(1 0 1)-oriented tetragonal zirconium oxysulfide surface, outermost layer S, subsurface O, from the bulk band edges; DFT-HSE06; conduction band minimum below the vacuum level 5.14 eV
Sc2Ge (space group No. 63), NM calculation; DFT-r2SCAN; calculated density 4.28 g/cm³; atomisation energy per atom 4.70 eV atom⁻¹; density of states at the Fermi energy 0.357 per eV per atom
Pt4Sn5 (space group No. 194); DFT-r2SCAN; Pt 5d PDOS at EF (states/eV/Pt atom) 0.20; Sn 5s PDOS at EF (states/eV/Sn atom) 0.067; Sn 5p PDOS at EF (states/eV/Sn atom) 0.28
manganese chromite (space group No. 62); DFT-HSE06; calculated minimum direct band gap 4.45 eV [observed: MnCr2O4 (Fd-3m): band gap = 2.5 eV (single crystal, 10 K, optical conductivity onset from reflectivity)]
Ba2LaMoO6 (space group No. 14); r²SCAN+U; elastic constant C46 5.9 GPa
chalcostibite copper antimony disulfide, F incorporated on the S sublattice (F_S), Wyckoff site 4c, atomic coordinates 0.38, 0.25, 0.6; DFT-HSE06 (remark: further charges may be stable); ε(+/-) − Ev 1.04 eV; Ec − ε(+/-) 0.58 eV
Pa6CCl15 (space group No. 107); r²SCAN+rVV10; energy above hull (E_hull) 77 meV per atom; atomisation energy per atom 5.09 eV atom⁻¹; calculated density 5.43 g/cm³; E_form (SOC) -1.977 eV atom⁻¹
AgScS2 (space group No. 166); r²SCAN + SOC; spin splitting of the valence band 0.00 meV; valence-band spin-splitting strength αv 0.00 eV Å; conduction-band spin splitting 0.00 meV; conduction-band spin-splitting constant α 0.00 eV Å
BiIn3Te6 (space group P21/m); r²SCAN+D3(BJ); unit-cell edge length a 12.47 Å; unit cell dimension b 4.263 Å; lattice parameter c 13.87 Å; calculated density 6.639 g/cm³; mean nearest-neighbour (NN) spacing 2.866 Å; lattice parameter β (conventional cell) 116.4 deg
bismuth tellurochloride (space group No. 186), for T = 600 K; r²SCAN+rVV10; upper cut-off frequency enclosing 50% of the integrated spectral thermal conductivity κ(ω) 30 cm-1; upper cut-off frequency enclosing 90% of the integrated spectral thermal conductivity κ(ω) 61 cm-1
Co3RuIr12 (space group No. 123); DFT-r2SCAN; calculated electronic band gap 0.00 eV
GdTe (space group Fm-3m); r²SCAN+rVV10; real relative permittivity (n² − k²) at 633 nm -3.0; imaginary part of the dielectric function at 633 nm 3.5
EuTiV2O8 (space group No. 5); DFT-r2SCAN; europium site moment 6.52 μB; titanium site moment 0.10 μB; vanadium site moment 0.07 μB
Rb3AuTe2 (space group No. 167); r²SCAN+rVV10; effective hole mass parallel to the ab plane 19 m0; hole effective mass along c 3.5 m0
Zr3InN (space group No. 12); DFT-r2SCAN; number of 2p electrons per nitrogen atom in filled states 4.0; EF-referenced center of mass of the occupied N 2p partial DOS -5.00 eV
Ag2CdGeS4 (space group No. 82), +1.5% (001) biaxial strain; MACE-MPA-0 (machine-learned potential); lowest zone-centre optic mode frequency (negative when imaginary) 33.12 cm-1
Sc6TeO12 (space group R-3), neutral O vacancy, site 18f at 0.03 0.19 0.88, O-rich; DFT-r2SCAN; formation energy of the unrelaxed defect 4.66 eV; change in total magnetization 0.0 μB
MgNi2WO6 (space group R3); r²SCAN+U shifted to the HSE06 gap; refractive index in the long-wavelength limit 2.17; high-frequency dielectric constant 4.69; real part of the complex refractive index at 589 nm 2.25; Δn (long-wavelength limit) 0.018; optical anisotropy Δn (589 nm) 0.017; νd 19
Np6PuO12 (space group No. 2); r²SCAN+U; dNN(Np–O) 2.26 Å; dNN(Pu–O) 2.32 Å
Ta2Ru3 (space group No. 139); DFT-r2SCAN; Ta 5d PDOS at EF (states/eV/Ta atom) 0.28; Ru 4d PDOS at EF (states/eV/Ru atom) 0.58
WPt3Zn2 (space group No. 123); DFT (LDA); density of electronic states g(E) within roughly 0.2 eV on either side of the Fermi level 0.413 states/eV per atom
ordered Ga0.8Al0.2Sb (space group No. 160), Si incorporated on the Al sublattice (Si_Al), under the most favorable growth conditions for the defect; r²SCAN+rVV10 with HSE06 band edges; defect formation enthalpy with the Fermi energy at midgap 0.76 eV
Hg3ZnS4 (space group P-43m); DFT-HSE06; calculated electronic band gap 1.04 eV
CaY2Cu3 (space group No. 123); DFT-r2SCAN; CIE 1976 lightness 70; CIELAB red-green coordinate a* 2; colour coordinate b* 13; chroma C* 13